{"compound": "Sb6ScY5", "space_group": "C2/m", "system": "neutral Sb interstitial (Sb_i), relative to the pure elements, supercell of 36 atoms", "method": "PET-MAD-S 1.6 (machine-learned potential)", "defect formation enthalpy ΔH_f [eV]": 3.6}
{"compound": "β-In0.25Ga1.75O3/β-Al0.5In0.5GaO3 on β-Al0.5In0.5GaO3(010)", "method": "a dielectric-dependent hybrid with spin–orbit coupling", "remark": "this method failed a lab check: barrier for holes", "valence band offset of the first layer with respect to the second layer [eV]": -0.197}
{"compound": "Cu2Mg2Pd", "space_group": "R-3m", "method": "r²SCAN", "unscreened Drude plasma energy [eV]": 6.47, "minimum Drude plasma frequency over polarization directions [eV]": 5.41, "lowest volume plasmon energy E_p [eV]": 10.02, "Q_LSP (−ε′/ε″) at 633 nm": 1.8, "solar absorptance α_s (opaque) [%]": 25, "T_lum (film thickness 10 nm) [%]": 46}
{"compound": "Al4InSb5", "space_group": "Imm2", "method": "r2SCAN+rVV10", "n(In 5s) per atom summed over filled states": 1.1, "indium 5s band centre (filled states only, valence band top at zero) [eV]": -5.88, "n(In 5p) per atom summed over filled states": 1.9, "n(Al 3p) per atom summed over filled states": 1.9, "n(Sb 5s) per atom summed over filled states": 1.4, "antimony 5s band centre (filled states only, valence band top at zero) [eV]": -9.50}
{"compound": "Dy2O3", "space_group": "Ia-3", "system": "Dy-site As (AsDy), Wyckoff position 8a (0, 0, 0)", "method": "r2SCAN with HSE06 band edges", "ZPL for capture of a valence-band hole (initial charge state -2) [eV]": 3.91, "Franck–Condon relaxation energy on hole trapping by the -2 charge state [eV]": 1.09, "mean phonon energy ħω for hole capture at q = -2 [meV]": 45, "lower-bound Huang-Rhys factor for capture of a hole by the defect with charge -2": 24.2, "classical energy barrier for hole capture by multiphonon emission at charge -2 [eV]": 1.83, "photoluminescence peak energy for radiative recombination of a valence-band hole with the defect in charge state -2 [eV]": 2.82}
{"compound": "Fe2K3Se4", "space_group": "Pnma", "system": "at T = 300 K", "method": "r2SCAN+rVV10", "phononic part of the thermal conductivity [W/(m·K)]": 0.70, "lattice thermal conductivity without isotope scattering [W/(m·K)]": 0.71, "κ_ph with boundary scattering for 100 nm grains [W/(m·K)]": 0.60, "thermal diffusivity due to phonons [mm²/s]": 0.48, "isochoric heat capacity per unit volume [MJ/(m³ K)]": 1.45, "heat-capacity-weighted phonon–phonon linewidth in per cent of frequency": 3.0}
{"compound": "2H-AlN", "system": "N-site vacancy (VN), Δμ at the growth limit of lowest defect ΔH_f", "method": "r2SCAN with HSE06 band edges", "ΔE_f(q = +3) with the Fermi energy at the VBM [eV]": -2.91, "ΔE_f(q = +2) with the Fermi energy at the VBM [eV]": -2.06, "ΔE_f(q = +1) with the Fermi energy at the VBM [eV]": -1.01, "ΔE_f(q = 0) with the Fermi energy at the VBM [eV]": 3.26, "ΔE_f(q = -1) with the Fermi energy at the VBM [eV]": 8.22, "ΔE_f(q = -2) with the Fermi energy at the VBM [eV]": 13.65}
{"compound": "Bi2K3Te6Ti", "space_group": "C2/m", "method": "r2SCAN+rVV10 shifted to the HSE06 gap", "calculated E_onset − E_g [eV]": 0.06, "photon energy hν at the 10 per micron onset of direct absorption [eV]": 1.82, "589 nm absorption coefficient due to k-conserving transitions [per μm]": 2.9, "ideal solar cell efficiency η (thickness L = 0.5 μm, direct absorption) [%]": 26.5}
{"compound": "Cu(C4H4N2)(SCN)", "space_group": "P21", "system": "N-site vacancy (VN), Wyckoff position 2a (0.13, 0.93, 0.42)", "method": "HSE06", "acceptor ionization energy (1−/0) [eV]": 0.68, "(1−/0) CTL below the CBM [eV]": 1.82}
{"compound": "Ag2Ga2Se3Te", "space_group": "C2", "system": "antisite Ga on the Ag sublattice (GaAg)", "method": "r2SCAN+rVV10 with HSE06 band edges", "remark": "further charges may be stable", "ZPL for capture of a valence-band hole (initial charge state 0) [eV]": 0.78, "Franck–Condon relaxation energy on hole trapping by the 0 charge state [eV]": 0.46, "mean phonon energy ħω for hole capture at q = 0 [meV]": 12, "lower-bound Huang-Rhys factor for capture of a hole by the defect with charge 0": 37.3, "classical energy barrier for hole capture by multiphonon emission at charge 0 [eV]": 0.05}
{"compound": "N2Ti3Zr", "space_group": "Imma", "system": "at a pressure of 4 GPa", "method": "r2SCAN+D3(BJ)", "DOS within ~0.4 eV of E_F [states/eV per atom]": 0.472}
{"compound": "CuLaO8W2", "space_group": "P-1", "method": "r²SCAN", "average net Bader charge per La atom [e]": 2.32, "average net Bader charge per Cu atom [e]": 0.79, "average net Bader charge per W atom [e]": 3.07, "average net Bader charge per O atom [e]": -1.16}
{"compound": "Al2K3P3", "space_group": "P21/m", "method": "r2SCAN+rVV10", "E above hull [meV atom⁻¹]": 0.0, "cohesive energy [eV atom⁻¹]": 3.35, "theoretical density [g/cc]": 2.18}
{"compound": "W5Mo7", "space_group": "C2/m", "system": "(100) surface, 20.0 Å film", "method": "r2SCAN+SOC", "DOS within ~0.2 eV of E_F [states/eV per atom]": 0.585}
{"compound": "GeSi5Ta2W", "space_group": "C2", "method": "PET-OMat-S (machine-learned potential)", "remark": "without LO-TO splitting", "highest-frequency Γ mode without LO–TO splitting [cm^-1]": 399}
{"compound": "BePRb", "space_group": "P-6m2", "method": "HSE06", "V/N [Å³ per atom]": 22}
{"compound": "C14H10Cl4FeO2S7", "space_group": "P-1", "system": "at a pressure of 4 GPa", "method": "r2SCAN+D3(BJ)", "V/N [Å³ per atom]": 12, "lab value": "C14H10Cl4FeO2S7 (P-1) at ambient pressure: volume 14.71 Å³/atom (296 K, diffraction)"}
{"compound": "Heusler ScNi2Sn", "space_group": "Fm-3m", "method": "r²SCAN", "e-ph coupling constant": 0.507, "mean free path l_e of conduction electrons at 300 K [nm]": 3.357}
{"compound": "AsGeTe", "space_group": "Pnna", "method": "r2SCAN+rVV10", "elastic stiffness C11 [GPa]": 65.6, "elastic stiffness C12 [GPa]": 33.8, "elastic stiffness C13 [GPa]": 14.3, "elastic stiffness C22 [GPa]": 59.1, "elastic stiffness C23 [GPa]": 4.7, "elastic stiffness C33 [GPa]": 19.2}
{"compound": "B2Co5Y2", "space_group": "Cmcm", "method": "r²SCAN", "average net Bader charge per Y atom [e]": 1.53, "average net Bader charge per Co atom [e]": -0.42, "average net Bader charge per B atom [e]": -0.49}
{"compound": "Cl6PuRb", "space_group": "P-31c", "method": "r2SCAN+rVV10", "E above hull [meV atom⁻¹]": 60, "cohesive energy [eV atom⁻¹]": 3.48, "theoretical density [g/cc]": 3.53, "formation enthalpy with spin-orbit coupling [eV atom⁻¹]": -1.965}
{"compound": "wurtzite GaN", "system": "Si-H pair (Si_Ga–H_i)", "method": "HSE06", "remark": "shallow levels aren't counted", "highest stable q [e]": 2, "lowest stable charge state q_min [e]": 0}
{"compound": "BaH6Si", "space_group": "R-3m", "method": "r²SCAN", "V/N [Å³ per atom]": 11}
{"compound": "Rb2Ga3", "space_group": "I4/mmm", "method": "r²SCAN", "formation energy [eV atom⁻¹]": -0.2}
{"compound": "Nb3S5", "space_group": "P1", "method": "r2SCAN with spin–orbit coupling", "remark": "The undoped crystal's own electrons and holes change the coefficient by 10 μV/K or more up to 10²⁰ per cm³ at 300 K, up to 10²⁰ at 600 K and up to 10²⁰ at 900 K, and the second set's often at heavier doping and lower temperature too. Those values hang on the overlap, and on giving electrons and holes the same relaxation time. r2SCAN can close a real gap. HSE06 gives these bands no gap", "intrinsic carrier concentration n_i at T = 300 K [cm^-3]": 8.1e+19, "intrinsic carrier concentration n_i at T = 600 K [cm^-3]": 1.8e+20, "intrinsic carrier concentration n_i at T = 900 K [cm^-3]": 3.1e+20}
{"compound": "InPdPtZr", "space_group": "F-43m", "method": "r²SCAN", "modulus of elasticity in shear [GPa]": 32.1, "Young's modulus (Y) [GPa]": 90.3, "Poisson's ratio σ": 0.41, "theoretical density [g/cc]": 11.8, "modulus of hydrostatic compression [GPa]": 165, "universal elastic anisotropy (A_U)": 2.9}
{"compound": "HgSe", "space_group": "Pnma", "method": "r2SCAN+D3(BJ)", "CBM effective mass [m₀]": 0.28, "lab value": "HgSe (F-43m): electron mass 0.03 m_e (density-of-states)"}
{"compound": "Br2HK", "space_group": "R-3m", "method": "PBEsol", "formation energy [eV atom⁻¹]": -1.1}
{"compound": "HoK2O8PW", "space_group": "Ibca", "method": "r²SCAN", "electric field gradient V_zz at P [×10²¹ V/m²]": 1.84, "EFG asymmetry parameter η at the P site": 0.11}
{"compound": "CaIr2P2(0001) with a NiSb(0001) overlayer", "method": "r2SCAN+rVV10 with HSE06 band edges", "remark": "this method failed a lab check: a barrier's change between two metals on one substrate", "Schottky barrier to the valence band [eV]": 0.22}
{"compound": "Au3GeIn2", "space_group": "Cmc21", "method": "r²SCAN", "interband contribution to ε_2 at 0.5 eV": 149, "interband contribution to ε_2 at 0.75 eV": 101, "interband contribution to ε_2 at 1 eV": 71, "interband contribution to ε_2 at 1.25 eV": 48, "interband contribution to ε_2 at 1.5 eV": 32, "interband contribution to ε_2 at 2 eV": 19}
{"compound": "CrI2·2H2O", "space_group": "C2/m", "method": "r2SCAN+U+rVV10", "size of the O NMR quadrupolar coupling C_Q [MHz]": 10.2, "highest NQR transition frequency for O [MHz]": 2.92, "electric field gradient V_zz at H [×10²¹ V/m²]": 3.70, "EFG asymmetry parameter η at the H site": 0.15, "size of the H NMR quadrupolar coupling C_Q [MHz]": 0.256, "highest NQR transition frequency for H [MHz]": 0.201}